Computed values

With HSE06@PBE, we obtain for lanthanum oxytelluride (La2O2Te) (space group I4/mmm) ((001) in-plane biaxial strain of +3%) a computed band gap of 2.98 eV.
With DD-r²SCANH with spin-orbit coupling, we obtain for Hg3Te2Br2 (space group I213) a computed band gap of 2.83 eV. Measurements on it find a band gap of 2.7 eV (cubic).
Calculations on Zn2AuGe (space group F-43m) with DFT (PBEsol) yield a computed band gap of 0.00 eV.
Calculations on NaTl-type LiZn (space group Fd-3m) with DFT (PBEsol) yield a computed band gap of 0.00 eV.
Calculations on AsTeI (space group P21/m) with hybrid DFT (HSE06) yield a computed band gap of 1.32 eV.
With r²SCAN+rVV10, we obtain for Zr2P3S (space group P4mm) a computed band gap of 0.00 eV.
Calculations on LaAgAs2 (space group P4/nmm) with r²SCAN+rVV10 yield a computed band gap of 0.00 eV. As measured, LaAgAs2 (Pbcm) has a band gap of 0 eV (a metal, no gap).
Calculations on Zn4P2Se (space group P42/nmc) with DFT (r2SCAN) yield a computed band gap of 1.17 eV.
Calculations on Al2Ga2Te2SeS (space group P3m1) with DFT (LDA) yield a computed band gap of 0.59 eV.
Calculations on TlIn2F7 (space group Cmmm) with hybrid DFT (HSE06) yield a computed band gap of 5.17 eV.
Calculations on NaTaSe3 (space group R3c) with hybrid DFT (HSE06) yield a computed band gap of 1.09 eV.
Calculations on LiScRh2 (space group Fm-3m) with DFT (r2SCAN) yield a computed band gap of 0.00 eV.
Calculations on PtAu2Cl4 (space group C2/m) with hybrid DFT (HSE06) yield a computed band gap of 2.67 eV.
With GW (G0W0@r²SCAN), we obtain for barium aluminum tantalate (Ba2AlTaO6) (space group Fm-3m) a computed band gap of 5.71 eV.
With HSEsol, we obtain for Be3Se2S (space group Cmc21) a computed band gap of 4.05 eV.
With HSE06@PBE, we obtain for sodium chloride (NaCl) a computed band gap of 6.48 eV. Measurements on it find a band gap of 8.5 eV (rock-salt, approximate).
With GW (G0W0@PBE), we obtain for zinc-blende InP (space group F-43m) (+1% uniaxial strain along [111]) a computed band gap of 1.13 eV. Experimentally, unstrained InP (cubic (-43m), F-43m) has a band gap of 1.35 eV.
Calculations on ScAl3N4 (space group P3m1) with DFT (PBE) yield a computed band gap of 3.04 eV.
Calculations on a two-dimensional structure of SnGeRhVTe6 (biaxially strained in plane by +1.2%) with DFT (r2SCAN) yield a computed band gap of 0.42 eV.
With DFT (PBEsol), we obtain for Li2TaVO6 (space group R3) a computed band gap of 2.39 eV.
With DFT (r2SCAN), we obtain for TaWCo6 (space group P4/mmm) ((001) in-plane biaxial strain of +1.6%) a computed band gap of 0.00 eV.
With DFT (LDA), we obtain for Heusler ScCu2Ga (space group Fm-3m) a computed band gap of 0.00 eV.
With hybrid DFT (HSE06), we obtain for spinel Sn3N4 (space group Fd-3m) a computed band gap of 1.64 eV. Experiment gives it a band gap of 1.6 eV (γ, spinel, direct, approximate).
Calculations on LiScS2 (space group R-3m) with GW (G0W0@PBE) yield a computed band gap of 2.88 eV.